Compound; Symmetry; Method; Electron-phonon coupling strength; expt.
BaZnIn3; I4mm, tetragonal; linear response in PBEsol; 0.41; -
BaRhIrAs2; I-4m2, tetragonal; linear response in PBEsol; 0.53; -
Zr2AuIn; I4/mmm; linear response in PBEsol; 0.58; -
A15 Nb3Sn; Pm-3n, cubic; linear response in PBEsol; 2.69; electron–phonon coupling constant = 1.57 (integral of a published tunnelling spectral function)